DFT results

AgCuHfSe3 (silver copper hafnium selenide) (Cmcm) was studied in PBEsol, where its formation energy from the elements equals -0.7 eV/atom.
Within PET-OMATPES (a learned potential that was trained on r2SCAN), at its own relaxed structure and not DFT's, cryolite (sodium hexafluoroaluminate) is found to have a formation energy from the elements of -3.4 eV/atom. When it is measured, the formation enthalpy is -3312 kJ/mol (298 K, Kubaschewski's thermochemical tables).
C16H14CdN6 (P2_1/c) was studied in r2SCAN+rVV10, where its E_hull equals 181 meV per atom, its atomisation energy per atom equals 5.04 eV/atom and its crystal density equals 1.84 g/cm^3.
Ba2ZnIn3 intermetallic (Cm) was studied in r2SCAN, where its formation energy from the elements equals -0.5 eV/atom.
Ni6RuPt intermetallic (P4/mmm) was studied in r2SCAN, where its average spin moment per Ru atom including induced moments equals 1.71 Bohr magnetons and its average spin moment per Pt atom including induced moments equals 0.26 Bohr magnetons.
Within DD-RSH-CAM with spin-orbit coupling, Pb4Hf3TeO13 (R3m) is found to have a calculated bandgap difference (lowest direct − fundamental, DD-RSH-CAM) of 0.89 eV.
C4H4N8 (P2_1/c) was studied in r2SCAN+rVV10, where its m* of holes at 2° from the a-axis equals 4.5 m_e, its hole effective mass along the b axis equals 7.2 m_e and its hole effective mass at 2° from the normal to the ab plane equals 9.9 m_e.
Nb2Se9 (niobium selenide) (P-1) was studied in HSE06 + spin-orbit coupling, where its Seebeck coefficient at zero doping and 900 K with 1/τ(E) ∝ DOS(E) equals -668 μV K⁻¹.
La3Pd3Ge8 (lanthanum palladium germanide) (C2/m) was studied in r2SCAN, where its absorption cross section per unit volume of a small sphere in water from 400 to 700 nm equals 15 μm²/μm³ and its absorption cross section per unit volume of a small sphere in water from 700 to 1350 nm equals 5.1 μm²/μm³.
NiRu5Al6 intermetallic (Immm) was studied in r2SCAN, where its bulk modulus equals 212 GPa.
Within HSE06, a H_i center in stannite-type Cu2HgGeS4 is found to have a transition level ε(+1/0) measured from the VBM of 1.08 eV and a transition level ε(+1/0) measured down from the CBM of 0.00 eV.
A V_U center in Li4UO5 (lithium uranium oxide) (I4/m) (under the most favorable growth conditions for the defect) was studied in r2SCAN with HSE06 band edges, where its formation energy ΔE_f with the Fermi level at the center of the bandgap equals 6.41 eV.
Within r2SCAN, Y3Ga5ZrO14 (P321) is found to have a formation energy from the elements of -2.9 eV/atom.
Ge2Se3 (R-3m) (calculated at 300 K) was studied in r2SCAN+rVV10, where its 50% thermal conductivity accumulation frequency at 100 nm grain size equals 64 cm⁻¹ and its 90% thermal conductivity accumulation frequency at 100 nm grain size equals 124 cm⁻¹.
Within r2SCAN, ScZrRuAl (P4mm) is found to have a ⟨ε_2^inter⟩ (800–2500 nm) of 32.
BaIn2Ge (barium indium germanide) (Cmcm) was studied in r2SCAN, where its electron occupation of the 4s subshell per germanium atom equals 1.4, its occupied Ge 4s band center relative to the Fermi level equals -8.70 eV, its electron occupation of the 4p subshell per germanium atom equals 3.0 and its occupied Ge 4p band center relative to the Fermi level equals -3.11 eV.
AgIn6Sn3 (P21/m) was studied in r2SCAN, where its mean atomic volume equals 26 Å3/atom.
Within MACE-MPA-0+D3(BJ) (machine-learned potential), a sheet of Bi2Te3 (Pnma) (2 layers) is found to have an energy of cleavage of 0.6 J m-2.
Within r2SCAN, Mn2CuSnGe (manganese copper tin germanide) (Pmma) is found to have a mean atoms-in-molecules (AIM) charge on Mn of 0.41 e, a mean atoms-in-molecules (AIM) charge on Cu of -0.13 e, a mean atoms-in-molecules (AIM) charge on Sn of -0.16 e and a mean atoms-in-molecules (AIM) charge on Ge of -0.53 e.
Within r2SCAN, Zr2TiNi3PdAs4 (Pm) is found to have a N_4d(E_F) of Zr in states/(eV·Zr atom) of 0.20, a N_3d(E_F) of Ti in states/(eV·Ti atom) of 0.33, a N_3d(E_F) of Ni in states/(eV·Ni atom) of 0.16, a N_4d(E_F) of Pd in states/(eV·Pd atom) of 0.062, a N_4s(E_F) of As in states/(eV·As atom) of 0.004 and a N_4p(E_F) of As in states/(eV·As atom) of 0.065.
Mn3CrAl2B4 (manganese chromium aluminum boride) (Cm) was studied in PBEsol, where its calculated band gap equals 0.0 eV.
Within r2SCAN+rVV10, Cs3Te2S (P-62m) is found to have a formation energy from the elements of -1.1 eV/atom.
Within r2SCAN+U, RbCoTc2O8 (rubidium cobalt technetium oxide) (P-3) is found to have a magnetic polarization J of 0.12 T and a P(E_F) of -100 %.
Sc2AlCrS6 (scandium aluminum chromium sulfide) (R3) was studied in r2SCAN, where its in-plane (ab) electron effective mass equals 2.3 m_e and its electron effective mass along [001] equals 1.6 m_e.
chalcopyrite MgSiN2 (I-42d) (+1.5% uniaxial strain along [110]) was studied in PBEsol (remark: without LO-TO splitting), where its maximum zone-center phonon frequency (no LO-TO splitting) equals 863 cm⁻¹. When unstrained MgSiN2 (wurtzite-derived orthorhombic, Pna21) is measured, the highest zone-centre phonon is 1026 cm⁻¹ (powder, Raman).
LuNi5 (P6/mmm) was studied in r2SCAN, where its mean Bader atomic volume of lutetium equals 13.7 Å^3 and its mean Bader atomic volume of nickel equals 12.8 Å^3.
Within r2SCAN, Zr4Ta2In3N3 (zirconium tantalum indium nitride) (C2/c) is found to have a N_4d(E_F) of Zr in states/(eV·Zr atom) of 0.56, a N_5d(E_F) of Ta in states/(eV·Ta atom) of 0.69, a N_5s(E_F) of In in states/(eV·In atom) of 0.021, a N_5p(E_F) of In in states/(eV·In atom) of 0.14 and a N_2p(E_F) of N in states/(eV·N atom) of 0.089.
The (130) surface plane of SrLuCuSe3 (strontium lutetium copper selenide) (Cmcm) (Cu termination above SrSe) was studied in r2SCAN, where its isotropic part of the surface stress tensor (positive for tension) equals 0.9 N/m.
The (001) surface plane of Pd7Se4 (palladium selenide) (P2_12_12) was studied in r2SCAN, where its specific surface energy equals 0.8 J m-2.
The 193Ir Mössbauer spectrum of Nb14RhIr intermetallic (Cmmm) was studied in r2SCAN, where its Ir Mössbauer isomer shift with respect to iridium metal equals 1.65 mm/s.
Within r2SCAN+rVV10, AlBS3 (Cmc2_1) is found to have a formation energy from the elements of -0.8 eV/atom.
Within HSE06, ordered Mg0.5Cd0.5S (P-4m2) is found to have a calculated band gap of 3.2 eV.